First-principles data

K2CoCr4O14·2H2O (P-1) | HSE06 | sizes of the largest moments within atomic spheres (Co) 2.61 μB
Cl6 In1 K1 V1 (P$\bar{3}$1c) | HSE06 | sizes of the largest moments within atomic spheres (V) 2.49 μB
Co1 Mg1 O5 P1 (P$\bar{1}$) | HSE06 | sizes of the largest moments within atomic spheres (Co) 2.97 μB
Br2 Co1 H2 (C2/m) | HSE06 | sizes of the largest moments within atomic spheres (Co) 2.68 μB | sizes of the largest moments within atomic spheres (Br) 0.11 μB
Fe2 O4 Y1 (P$\bar{1}$) | HSE06 | sizes of the largest moments within atomic spheres (Fe) 3.91 μB | sizes of the largest moments within atomic spheres (O) 0.20 μB
Mg2 Mn1 O3 (Immm) | HSE06 | sizes of the largest moments within atomic spheres (Mn) 4.19 μB
Bi4 Cu3 O14 V2 (P$\bar{1}$) | HSE06 | sizes of the largest moments within atomic spheres (Cu) 0.73 μB | sizes of the largest moments within atomic spheres (O) 0.13 μB
La1 Ni1 S3 Sc1 (P2$_1$/m) | HSE06 | sizes of the largest moments within atomic spheres (Ni) 0.33 μB
Br6 Ge1 Mn1 Na2 (R3) | HSE06 | sizes of the largest moments within atomic spheres (Mn) 4.54 μB
Fe1 Ir1 O6 Sc1 (P$\bar{3}$1c) | HSE06 | sizes of the largest moments within atomic spheres (Fe) 4.05 μB | sizes of the largest moments within atomic spheres (Ir) 1.13 μB | sizes of the largest moments within atomic spheres (O) 0.11 μB
O22 V9 (P2$_1$) | HSE06 | sizes of the largest moments within atomic spheres (V) 0.67 μB
Ni1 O3 Pt1 (R$\bar{3}$) | HSE06 | sizes of the largest moments within atomic spheres (Ni) 1.69 μB
Ag2 F6 H3 (C2/c) | HSE06 | sizes of the largest moments within atomic spheres (Ag) 0.34 μB
Cl2 Cu2 O5 Te2 (P$\bar{4}$) | HSE06 | sizes of the largest moments within atomic spheres (Cu) 0.72 μB; vs measured: ordered moment = 0.88 μB (single crystal, for Cu, 2 K, single-crystal neutron diffraction with polarimetry)
CaV(AsO4)2 (C2/m) | HSE06 | sizes of the largest moments within atomic spheres (V) 0.79 μB
Ba2 N2 Se1 (C2/c) | HSE06 | sizes of the largest moments within atomic spheres (N) 0.26 μB
Fe2 O9 Ru1 Sr3 (P$\bar{3}$m1) | HSE06 | sizes of the largest moments within atomic spheres (Fe) 3.78 μB | sizes of the largest moments within atomic spheres (Ru) 1.51 μB
Fe(N2H5)2(SO4)2 (P-1) | HSE06 | sizes of the largest moments within atomic spheres (Fe) 3.50 μB
Cd2 Cu1 F9 Rb3 (C2/m) | HSE06 | sizes of the largest moments within atomic spheres (Cu) 0.83 μB
KCoTeO6 (P312) | HSE06 | sizes of the largest moments within atomic spheres (Co) 1.70 μB
hexagonal CePO$_4$ | HSE06 | sizes of the largest moments within atomic spheres (Ce) 0.95 μB
Ni1 Rb1 S3 Th1 (Cmcm) | HSE06 | sizes of the largest moments within atomic spheres (Ni) 0.92 μB
Cl3 K1 Mn1 (Pnma) | HSE06 | sizes of the largest moments within atomic spheres (Mn) 4.45 μB; vs measured: ordered moment = 3.78 μB (orthorhombic, for Mn, 1.4 K)
La1 Ni1 O2 (P4/mmm) | HSE06 | sizes of the largest moments within atomic spheres (Ni) 1.03 μB